Computed values

WMoIrB$_2$ (Imm2, No. 44); r2SCAN+rVV10; energy of formation: -0.38 eV per atom
Cs$_3$NpBr$_6$ (P2$_1$/c, No. 14); r2SCAN+rVV10; volume: 43.3 Å³ per atom
Ba$_3$MgPt$_2$O$_9$ (P6$_3$/mmc, No. 194); r2SCAN; magnetisation: 0.11 T; spin polarisation at Fermi level: -89 %
LaAg$_2$IrO$_6$ (P2$_1$/c, No. 14); r2SCAN; states at the Fermi level per eV per atom of its element (Ag 4d): 0.31; states at the Fermi level per eV per atom of its element (La 5d): 0.069; states at the Fermi level per eV per atom of its element (La 4f): 0.039; states at the Fermi level per eV per atom of its element (Ir 5d): 1.05; states at the Fermi level per eV per atom of its element (O 2p): 0.35
half-Heusler ZrNiPb; r2SCAN; nearest neighbours (Ni–Pb): 2.68 Å; nearest neighbours (Zr–Ni): 2.68 Å
PdGa2O5 (R-3m); r2SCAN; net moment: 0.00 μB per atom
HfTi$_2$Pt$_4$Sb$_4$ (I$\bar{4}$2m, No. 121), hole-type charge carriers; HSE06 + spin-orbit coupling; Seebeck coefficient at 900 K (doping 1e+18 per cm³): 751 μV/K; Seebeck coefficient at 900 K (doping 1e+19 per cm³): 563 μV/K; Seebeck coefficient at 900 K (doping 1e+20 per cm³): 366 μV/K; Seebeck coefficient at 900 K (doping 1e+21 per cm³): 180 μV/K
kesterite Cu$_2$ZnSnSe$_4$, Sb-on-Sn substitution (Sb$_{Sn}$), in the growth that favours it most; r2SCAN with HSE06 band edges; formation energy with Fermi level at valence band top (charge +1): 0.33 eV; formation energy with Fermi level at valence band top (charge 0): 0.83 eV; formation energy with Fermi level at valence band top (charge -1): 1.72 eV
Sr$_2$CaAg$_4$Zn$_3$ (P$\bar{4}$m2, No. 115); r2SCAN; permittivity at 633 nm (ε1): -13; permittivity at 633 nm (ε2): 9.8
NiPt$_3$Ge (Pnma, No. 62); r2SCAN; states at the Fermi level per eV per atom of its element (Ni 3d): 1.18; states at the Fermi level per eV per atom of its element (Pt 5d): 0.41; states at the Fermi level per eV per atom of its element (Ge 4s): 0.067; states at the Fermi level per eV per atom of its element (Ge 4p): 0.17
LiEuIrH$_6$ (F$\bar{4}$3m, No. 216); r2SCAN; site moments (Eu): 6.71 μB
Ca$_3$TeS$_2$ (P$\bar{3}$m1, No. 164); r2SCAN+rVV10; distance to the next valence band: 0.00 eV
AgCu$_2$PSe$_4$ (I$\bar{4}$2m, No. 121); r2SCAN; energy of formation: -0.19 eV per atom
Ga$_6$N$_3$P$_2$As (C222, No. 21), Se-on-P substitution (Se$_{P}$), 1 in 4; AM05; theoretical widest gap near the Fermi level: 0.452 eV; theoretical gap between filled and empty levels: 0.000 eV
NiFeN (P4/mmm, No. 123); r2SCAN; theoretical band gap: 0.00 eV
Ni$_3$Ge$_4$ (C2/m, No. 12); r2SCAN (remark: metallic, and in good metals electrons carry most of the heat); electronic thermal conductivity by Wiedemann Franz at 300 K: 32 W/(m K); bulk over shear modulus: 2.56; longitudinal sound speed: 5.19 km/s; transverse sound speed: 2.63 km/s; mean sound speed: 2.95 km/s; Debye temperature: 364 K; minimum lattice thermal conductivity: 1.0 W/(m K)
AgZrF$_5$ (Immm, No. 71), hole-type charge carriers; HSE06 + spin-orbit coupling; highest power factor over relaxation time (300 K): 24 ×10¹⁰ W/(m K² s); highest power factor over relaxation time (600 K): 30 ×10¹⁰ W/(m K² s); highest power factor over relaxation time (900 K): 26 ×10¹⁰ W/(m K² s)
ordered InP$_{0.75}$Sb$_{0.25}$ (I$\bar{4}$2m, No. 121); r2SCAN; lowest optical phonon at the zone centre (negative if imaginary): 58.26 cm⁻¹; mean lattice thermal conductivity at 300 K: 19.28 W/(m K); lattice thermal conductivity across the c axis at 300 K: 19.77 W/(m K); lattice thermal conductivity along the c axis at 300 K: 18.30 W/(m K); mean lattice thermal conductivity at 300 K with a single isotope of each element: 19.41 W/(m K)
SrGeSe$_2$ (Pmc2$_1$, No. 26); HSE06; theoretical band gap: 1.17 eV
C (Fd-3m), Li migration by the interstitial mechanism, diamond-cubic, charge +1; r2SCAN; migration barrier (in all three dimensions): 1.90 eV
ZnMnP$_2$O$_7$ (P$\bar{1}$, No. 2); r2SCAN+U; Neel temperature: 4.9 K; mean field temperature: 10 K; Curie Weiss temperature: -4.3 K; magnon bandwidth: 1.3 meV; fastest magnon speed: 0.51 km/s; slowest magnon speed: 0.11 km/s
15R-ZnS, +3% biaxial strain in the (0001) plane; r2SCAN; energy relative to the unstrained cell: 16.73 meV/atom; mean in-plane stress, positive in tension: 4.369 GPa
BaCdOSe (P6$_3$mc, No. 186); DD-RSH-CAM; theoretical smallest direct gap: 3.326 eV
La$_4$RhPt (P2$_1$/m, No. 11); r2SCAN; resistivity times mean free path along worst axis: 20.7 ×10⁻¹⁶ Ω m²
BaBiCuF$_7$ (P1, No. 1); r2SCAN; net moment: 0.00 μB per atom
cubic V$_3$Ge(100)/orthorhombic AuSn$_4$(010); r2SCAN+rVV10; work of separation: 2.43 J/m²; shortest distance across: 2.69 Å; contact potential: -0.70 eV
monoclinic GaTe (C2/m), self-trapped electron; r2SCAN+rVV10 (remark: no self-trapped carrier was found); trapping energy: 0.00 eV
α-quartz SiO$_2$ (P3$_2$21, No. 154), C–vacancy defect pair (C$_{O}$–V$_{O}$); HSE06 (remark: the host may rearrange around C_O–v_O(+4); C_O–v_O(+4) may not be converged); net spin moment (charge +4): 0 μB
Sr$_2$CaUAs$_4$ (P2/m, No. 10); r2SCAN+rVV10; mean Bader basin volume (Sr): 19.9 Å³; mean Bader basin volume (Ca): 14.1 Å³; mean Bader basin volume (U): 20.9 Å³; mean Bader basin volume (As): 36.4 Å³
Ca5As4 (Cmce), holes; r2SCAN + spin-orbit coupling (remark: The undoped crystal's own electrons and holes change the coefficient by 10 μV/K or more up to 10¹⁹ per cm³ at 600 K and up to 10²⁰ at 900 K, and the second set's often at heavier doping and lower temperature too. Those values, of which some even have their sign reversed, hang on the gap, and on giving electrons and holes the same relaxation time. r2SCAN usually makes a gap too narrow. HSE06 gives these bands a gap of 0.80 eV); Seebeck coefficient at 300 K (doping 1e+18 per cm³): 471 μV/K; Seebeck coefficient at 300 K (doping 1e+19 per cm³): 276 μV/K; Seebeck coefficient at 300 K (doping 1e+20 per cm³): 109 μV/K; Seebeck coefficient at 300 K (doping 1e+21 per cm³): 27 μV/K
stannite Cu$_2$HgSiTe$_4$ (I$\bar{4}$2m, No. 121), S-on-Te substitution (S$_{Te}$), 1 in 16; WC (remark: doubtful: it includes the strain energy of another functional's geometry); substitution energy: -0.63 eV
MnPSe$_3$ (R$\bar{3}$, No. 148), on the r2SCAN+rVV10 structure; r2SCANh; theoretical band gap: 2.37 eV [experiment: band gap 2.5 eV]